When AgRhF6 [P-1] is calculated with r²SCAN, the ΔE_f is -1.59 eV/atom.

When rhombohedral HfTiN2 [R-3m] is calculated with r²SCAN, the ΔE_f is -1.89 eV/atom.

We ran BEEF-vdW on monoclinic InBi3STe5 [Cm] and found that its ΔE_f is -0.28 eV/atom.

When Ba3Sc2Cu2O5Te2 [I4/mmm] is calculated with LDA, the ΔE_f is -2.59 eV/atom.

When monoclinic Rb2TlTcI8 [P2/m] is calculated with r2SCAN+rVV10, the ΔE_f is -0.72 eV/atom.

We ran r²SCAN on tetragonal W7TcSi2 [P4/mmm] and found that its ΔE_f is -0.12 eV/atom.

We ran r²SCAN on orthorhombic Ca2Pd2Sn [Fdd2] and found that its ΔE_f is -0.81 eV/atom.

We ran PET-MAD-S 1.6 (machine-learned potential) on tetragonal Li2SrAsP [I4mm] and found that its ΔE_f is -1.03 eV/atom.

When cubic BaCaZnCd [F-43m] is calculated with r²SCAN, the ΔE_f is -0.23 eV/atom.

When orthorhombic MgZn2Te3 [Cmc2_1] is calculated with PET-OMat-S+D3(BJ) (machine-learned potential), the ΔE_f is -0.52 eV/atom.

When EuGe2-type BaSi2 is calculated with r²SCAN, the ΔE_f is -0.42 eV/atom. When BaSi2 (Pnma) is measured, the formation enthalpy is -140 kJ/mol (powder, Knudsen effusion vapour pressures).

We ran r2SCAN+rVV10 on monoclinic C18H18Cl2N2 [P2_1/c] and found that its ΔE_f is -0.05 eV/atom.